{"compound": "Ti2Ru2C3N", "space_group": "Cmmm", "system": "on the lattice of Ti2Nb2C3N", "method": "r2SCAN meta-GGA", "density of states within about 0.2 eV of the Fermi level [states/eV per atom]": 0.629}
{"compound": "Li2UMoO6", "space_group": "P1", "method": "r2SCAN+U", "formation energy [eV per atom]": -2.58}
{"compound": "ordered ZnSn0.5Si0.5N2", "space_group": "Pmn21", "system": "Pr-for-Zn substitution (Pr(Zn))", "method": "HSE06 hybrid DFT", "remark": "4f levels left out", "transition level above valence band (+1/0) [eV]": 2.52, "transition level below conduction band (+1/0) [eV]": 0.03}
{"compound": "HfOS", "space_group": "P213", "system": "vacancy on the Hf sublattice (V(Hf)), in the growth that favours it most", "method": "r2SCAN with HSE06 band edges", "remark": "further charges may be stable", "formation energy with Fermi level in mid gap [eV]": 3.98}
{"compound": "PbCoHBP2O9", "space_group": "P-1", "method": "r2SCAN+U", "electron density of states mass [m_e]": 30, "effective density of conduction states at 300 K [per cm³]": 4.2e+21, "distance to the next conduction band of its spin [eV]": 0.69, "hole mass [m_e]": 10, "hole density of states mass [m_e]": 8.9, "effective density of valence states at 300 K [per cm³]": 6.7e+20}
{"compound": "Ca4(CN2)N2", "space_group": "Pnma", "method": "r2SCAN meta-GGA", "field gradient Vzz (C) [×10²¹ V/m²]": -3.98, "field gradient's asymmetry (C)": 0.02}
{"compound": "MnAlIrO6", "space_group": "P-31c", "system": "at 300 K", "method": "r2SCAN+U", "cubic forces at classical thermal displacements percent of harmonic": 13, "four phonon percent of heat carrying phonons scattering": 2, "tunnelling percent of conductivity": 4}
{"compound": "TlCuNpTe3", "space_group": "Cmcm", "method": "r2SCAN+rVV10", "field gradient Vzz (Tl) [×10²¹ V/m²]": -4.23, "field gradient's asymmetry (Tl)": 0.59, "field gradient Vzz (Cu) [×10²¹ V/m²]": -0.25, "field gradient's asymmetry (Cu)": 0.67, "quadrupole coupling size (Cu) [MHz]": 1.33, "highest NQR line (Cu) [MHz]": 0.715}
{"compound": "Y4Zr3O12", "space_group": "P-1", "system": "at 600 K", "method": "r2SCAN meta-GGA", "lattice thermal conductivity (a) [W/(m K)]": 3.4, "lattice thermal conductivity (b) [W/(m K)]": 3.9, "lattice thermal conductivity (c) [W/(m K)]": 3.0}
{"compound": "(100) InGaBSb3 surface", "space_group": "Imm2", "system": "4.1 Å film", "method": "DFT (PBEsol)", "computed band gap [eV]": 0.28}
{"compound": "C14H12N2O4", "space_group": "P-1", "method": "r2SCAN+rVV10", "nearest neighbours (H–O) [Å]": 1.07, "nearest neighbours (C–H) [Å]": 1.08, "nearest neighbours (C–O) [Å]": 1.23, "nearest neighbours (C–C) [Å]": 1.33, "nearest neighbours (C–N) [Å]": 1.34}
{"compound": "melt-quenched amorphous Te33.33O66.67", "system": "vacancy on the O site (V(O)), mean over sites", "method": "HSE06 hybrid DFT", "remark": "this method missed its lab check; a learned potential made the glass; only 2 of 6 sites gave a value", "vertical level above valence band (charge +2 to +1) [eV]": 3.73, "vertical level below conduction band (charge +2 to +1) [eV]": 0.16}
{"compound": "Sc4CoNi2", "space_group": "R-3m", "system": "double counting: fixed, kelvin: 600", "method": "r2SCAN+DMFT at 600 K with a fixed double counting", "magnetic ions' share of the states at the poorer edge of the gap by DMFT, taken as 0 if there is no gap or a wide band sets it [%]": 0.00}
{"compound": "Sr2P2S6", "space_group": "P21/c", "method": "r2SCAN+rVV10", "magnetic moment [μB per atom]": 0.00}
{"compound": "Ca2(CN2)Cl2", "space_group": "C2/m", "method": "r2SCAN meta-GGA", "volume [Å³ per atom]": 18.3}
{"compound": "ZnWN2", "space_group": "R3m", "method": "HSE06 with spin-orbit coupling where it matters, over all directions", "electron effective mass [electron masses]": 0.43}
{"compound": "AuScSnTe3", "space_group": "Cmcm", "method": "r2SCAN+rVV10", "interband ε2 (3 eV)": 17, "interband ε2 (5 eV)": 7.0}
{"compound": "Cu3As0.5Sb0.5Se4", "space_group": "I-42m", "system": "randomly mixed alloy", "method": "r2SCAN meta-GGA", "volume [Å³ per atom]": 22.0}
{"compound": "Th3Tl5", "space_group": "Cmcm", "system": "(111) surface, another cut", "method": "r2SCAN+rVV10", "surface energy [J/m²]": 1.13}
{"compound": "Nd10S19", "space_group": "P42/n", "method": "r2SCAN meta-GGA", "electron effective mass [electron masses]": 0.40}
{"compound": "MgMn4SeTe4", "space_group": "R3m", "method": "DFT (PBEsol)", "volume [Å³ per atom]": 29.6}
{"compound": "TaNi14Ga", "space_group": "P4/mmm", "method": "r2SCAN+SOC", "magnetic anisotropy energy [meV per magnetic atom]": 0.058, "spin magnetisation [T]": 0.43}
{"compound": "C10H8Cl2MnN2", "space_group": "Pban", "method": "r2SCAN+rVV10", "volume [Å³ per atom]": 10.9, "lab value": "volume = 11.13 Å³/atom (150 K, diffraction)"}
{"compound": "C20H14N4O4", "space_group": "P-1", "method": "r2SCAN+rVV10", "electrons per atom (filled shells, C 2p)": 2.8, "band centre from the valence band top (filled shells, C 2p) [eV]": -5.13, "electrons per atom (filled shells, H 1s)": 0.7, "band centre from the valence band top (filled shells, H 1s) [eV]": -6.15, "electrons per atom (filled shells, O 2p)": 4.4, "band centre from the valence band top (filled shells, O 2p) [eV]": -3.95}
{"compound": "Cu11P3", "space_group": "Amm2", "method": "r2SCAN meta-GGA", "states at the Fermi level [per eV per atom]": 0.16}
{"compound": "C6H8Al2O4", "space_group": "P-1", "system": "+2% uniaxial strain along [001]", "method": "B1WC", "computed smallest direct gap [eV]": 4.479}
{"compound": "In2AsP(001) covered by Pd2Si", "method": "r2SCAN with HSE06 band edges", "remark": "this method failed a lab check: a barrier's change between two contacts on one III–V crystal; this method failed a lab check: a barrier's change between two nitrides or other such compounds on Si or Ge", "electron barrier [eV]": -0.0318, "hole barrier [eV]": 0.783}
{"compound": "Ta2Al3", "space_group": "I4/mmm", "method": "OFR2", "density of states within about 0.2 eV of the Fermi level [states/eV per atom]": 0.779}
{"compound": "ZrSi2(010) (Cmcm)/ScTaO4(110) (P2/c) interface", "method": "r2SCAN+rVV10", "shortest distance across [Å]": 2.10}
{"compound": "LaMg3Sb3", "space_group": "R-3", "method": "r2SCAN+rVV10", "hole mass (in the ab plane) [m_e]": 0.84, "hole mass (along c) [m_e]": 0.18}
{"compound": "C10H17AuCuN6O", "space_group": "P-1", "method": "r2SCAN+rVV10", "electrons per atom (filled shells, Cu 3d)": 9.3, "band centre from the valence band top (filled shells, Cu 3d) [eV]": -2.13, "electrons per atom (filled shells, Au 5d)": 9.1, "band centre from the valence band top (filled shells, Au 5d) [eV]": -6.93, "electrons per atom (filled shells, C 2p)": 2.9, "band centre from the valence band top (filled shells, C 2p) [eV]": -5.56}
{"compound": "Ca6N2Te3", "space_group": "R-3c", "system": "at 300 K", "method": "r2SCAN+rVV10", "lattice thermal conductivity within one 100 nm grain (a) [W/(m K)]": 1.5, "lattice thermal conductivity within one 100 nm grain (b) [W/(m K)]": 1.5, "lattice thermal conductivity within one 100 nm grain (c) [W/(m K)]": 2.7}